DFT results

r2SCAN+rVV10 gives K2TiTeO6 [Fm-3m] a calculated bandgap energy of 2.04 eV.
DD-r2SCANH predicts that LiSi₅BO₁₂ [C222₁, no. 20] has a calculated bandgap energy of 10.12 eV.
HSE06 gives thallous iodide [R3̄, no. 148] a calculated bandgap energy of 2.56 eV. As measured, TlI (Cmcm) has a band gap of 2.87 eV (single crystal, 2 K, polarised reflectance).
HSE06@PBE gives aluminum arsenide (-1% [111] uniaxial strain) a calculated bandgap energy of 2.02 eV. Measurements on unstrained AlAs (F-43m) find a band gap of 2.23 eV.